Experimental results

Pu3Ga (Pm-3m, Z = 1) | experimental | conventional cell volume 91.55 Å³, or 22.89 Å³ per atom
NH6ZnC3PO3 (P21/c, Z = 4, 150 K, diffraction) | experimental | conventional cell volume 556.4 Å³, or 9.27 Å³ per atom
FeH4C4O6 (R-3, hexagonal axes, Z = 9, 298 K, diffraction) | experimental | conventional cell volume 1644 Å³, or 12.18 Å³ per atom
ZnFe2O4 (spinel, Fd-3m, 56 atoms per cell, synthetic) | experimental | conventional cell volume 601.4 Å³, or 10.74 Å³ per atom